Computed values

[DFT-HSE06] RuIrO4 [Cmmm, No. 65]: theoretical energy band gap = 0.00 eV
[HSEsol] Rh2Si3Te3 [R-3]: theoretical energy band gap = 0.90 eV
[DFT-HSE06] ordered Ba1.5Sr0.5ZnWO6 [R3m, No. 160]: theoretical energy band gap = 4.51 eV
[DFT-HSE06] LaScO3 [P-6m2], on the lattice of LaYO3: theoretical energy band gap = 2.84 eV; vs measured: unstrained LaScO3 (Pnma): band gap 6.0 eV (onset of optical conductivity)